Computed values

compound  symmetry  system  theory  remark  result  experiment
VO2  P-1  -  r²SCAN+U  -  electron mass (at 24° from a) 2.1 m_e; electron mass (at 17° from [011]) 2.3 m_e; electron mass (at 22° from [1−10]) 7.1 m_e  -
Mg4Rh2SnGe  P-6m2  -  DFT (r2SCAN)  -  field gradient Vzz (Sn) 28.6 ×10²¹ V/m²; field gradient's asymmetry (Sn) 0.00; field gradient Vzz (Ge) 15.0 ×10²¹ V/m²; field gradient's asymmetry (Ge) 0.00; quadrupole coupling size (Ge) 71.0 MHz; highest NQR line (Ge) 11.8 MHz  -
Fe2VF6  P42/mnm  temperature: 300, grain: 50, mass of: V, mass: 184.0  Boltzmann equation in r²SCAN+U, with V's mass set to 184  without scattering by spins  mean lattice thermal conductivity at 300 K by the Boltzmann equation in r2SCAN+U, with one element's mass changed 6.67 W/(m K); lattice thermal conductivity in its best direction at 300 K by the Boltzmann equation in r2SCAN+U, with one element's mass changed 7.14 W/(m K); lattice thermal conductivity in its worst direction at 300 K by the Boltzmann equation in r2SCAN+U, with one element's mass changed 6.44 W/(m K); ratio of the best direction's lattice thermal conductivity to the worst's at 300 K by the Boltzmann equation in r2SCAN+U, with one element's mass changed 1.11; mean lattice thermal conductivity with one isotope of each element at 300 K by the Boltzmann equation in r2SCAN+U, with one element's mass changed 6.68 W/(m K); lattice thermal conductivity along a at 300 K by the Boltzmann equation in r2SCAN+U, with one element's mass changed 6.44 W/(m K)  -
In3O3N  R-3m  300 K  DFT (r2SCAN)  -  cubic forces at classical thermal displacements percent of harmonic 18; four phonon percent of heat carrying phonons scattering 6; tunnelling percent of conductivity 2  -
YPtAl2  Cmcm  -  DFT (r2SCAN)  metallic, and in good metals electrons carry most of the heat  bulk over shear modulus 1.68; longitudinal sound speed 5.03 km/s; transverse sound speed 2.90 km/s; mean sound speed 3.22 km/s; Debye temperature 359 K; minimum lattice thermal conductivity 0.85 W/(m K)  -
(001) Sc5Ge4 surface  Pnma  a half-occupied layer of Sc termination above 2 Ge  DFT (r2SCAN)  -  outer atoms move out from slab middle (Sc) -0.02 Å  -
Hf3TiC2S2  P-3m1  P-3m1 configuration, 20% heteroatomic pairs  AM05  -  density of states within about 0.4 eV of the Fermi level 0.237 states/eV per atom  -
hexagonal WSe2(0001) with a cubic YPd3(111) overlayer  -  -  r²SCAN+rVV10  -  shortest distance across 2.66 Å; interface dipole -0.0295 eV  -
NaCuO  I4/mmm  -  DFT (r2SCAN)  -  computed band gap 1.67 eV  -
Ca2Au7Zn2  C2/m  -  DFT (r2SCAN)  -  unscreened plasma energy of free electrons 5.02 eV; least unscreened plasma energy over polarisations 3.42 eV; plasmonic quality −ε1/ε2 at 633 nm 1.3; sunlight absorbed by an opaque piece 27 %; daylight through a 10 nm film 39 %; width of hyperbolic range 0.00 eV  -
(11-1) Be2Sn2AsP3 surface  C2  P termination above Sn, from the bulk band edges  hybrid DFT (HSE06)  -  surface ionization energy 5.51 eV  -
BaGeO3  P212121  -  DFT (r2SCAN)  -  highest phonon frequency 840 cm-1; highest longitudinal phonon frequency at gamma 840 cm-1; mean phonon frequency 331 cm-1; Debye temperature of the mean phonon frequency 635 K; widest phonon gap 109 cm-1; zero point energy 61.6 meV/atom  -
Ag2Te  Cmcm  -  DFT-PBEsol  -  volume 25.0 Å³ per atom  Ag2Te (P21/c): volume = 22.56 Å³/atom (297 K, diffraction)
Cd4ZnSe5  R3m  -  r²SCAN+rVV10  -  volume 27.2 Å³ per atom  -
Y3Au3Sb4  I-43d  -  DFT (r2SCAN)  -  nearest neighbours (Au–Sb) 2.78 Å; nearest neighbours (Y–Au) 3.03 Å  -
Mg14ZrSn  Amm2  -  DFT (r2SCAN)  -  plasma frequency 3.96 eV; rms Fermi velocity 5.54 ×10⁵ m/s; resistivity times mean free path 18.8 ×10⁻¹⁶ Ω m²; lowest plasma frequency 3.33 eV; highest plasma frequency 4.31 eV; resistivity times mean free path along best axis 16.4 ×10⁻¹⁶ Ω m²  -
(112) kesterite Ag2ZnGeS4 surface  I-4  S termination above 2 S and, on the other side, S termination above Ag2ZnGe  DFT (r2SCAN)  -  mean surface energy 0.53 J/m²; filled surface states above valence top 0.32 eV; mean tensile surface stress averaged over directions 0.0 N/m  -
CoC6O2N6H8  C2/m  -  r²SCAN+rVV10  -  mean Bader basin volume (Co) 8.7 Å³; mean Bader basin volume (C) 8.3 Å³; mean Bader basin volume (O) 13.8 Å³; mean Bader basin volume (N) 18.2 Å³; mean Bader basin volume (H) 5.3 Å³  -
MgSe0.75Te0.25/ZnSe0.6875Te0.3125 heterostructure, strained to InP (001)  -  -  HSE06 + SOC  -  electron barrier from the first layer into the second -0.401 eV; hole barrier from the first layer into the second -0.649 eV; computed first layer's gap 2.836 eV; computed second layer's gap 1.786 eV  -
Ga3Al3P2As4  Pmm2  Si substituting for As (next to 1 Al and 3 Ga), 12.5% Si  DFT (r2SCAN)  -  computed widest gap near the Fermi level 1.194 eV; computed gap between filled and empty levels 0.000 eV  -
D022 TaPd3  I4/mmm  -  hybrid DFT (HSE06)  -  volume 15.1 Å³ per atom  volume = 15.01 Å³/atom (diffraction)
SrCaPt3Zn  R3m  at 20 GPa  hybrid DFT (HSE06)  -  density of states within about 0.2 eV of the Fermi level 0.194 states/eV per atom  -
Ca2RhZn3  R-3m  -  r²SCAN+rVV10  -  formation energy -0.40 eV per atom  -
LiIrAg2H6  P-3m1  -  DFT (r2SCAN)  -  mean electron effective mass 0.52 electron masses  -
amorphous La2O3-doped HfO2 (9.9 mol% La2O3)  -  -  r²SCAN+rVV10  a learned potential made the glass  density 8.85 g/cm³  -
ScNb2Si  P4/mmm  -  PBEsol+DMFT  -  largest lasting moment of a d shell in the paramagnet 0.121 μB; largest instantaneous moment of a d shell 1.725 μB; mass enhancement of the quasiparticles 1.095  -
CsRb2CdH5  I4/mcm  Rb-on-Cd antisite defect  hybrid DFT (HSE06)  -  transition level above valence band (+3/+1) 1.28 eV; transition level below conduction band (+3/+1) 2.51 eV; transition level above valence band (+1/-1) 2.22 eV; transition level below conduction band (+1/-1) 1.56 eV  -
La5In2Sn  I4/mcm  -  DFT (r2SCAN)  -  computed band gap with spin-orbit coupling 0.00 eV  -
MnAs2Se4  C2/m  -  r²SCAN+rVV10  -  net magnetic moment 0.00 μB per atom  -
Ba3Gd2O7  I4/mmm  -  DFT (r2SCAN)  -  net magnetic moment 1.00 μB per atom  -
Ag4Al3  Cm  -  DFT (r2SCAN)  -  electrons per atom (filled shells, Ag 4d) 9.8; band centre from the Fermi level (filled shells, Ag 4d) -5.63 eV; electrons per atom (filled shells, Al 3p) 2.4; band centre from the Fermi level (filled shells, Al 3p) -4.10 eV  -
Y3Co3Si7  Amm2  -  DFT (r2SCAN)  -  resistivity at 300 K (a) 61 μΩ cm; resistivity at 300 K (b) 53 μΩ cm; resistivity at 300 K (c) 220 μΩ cm  -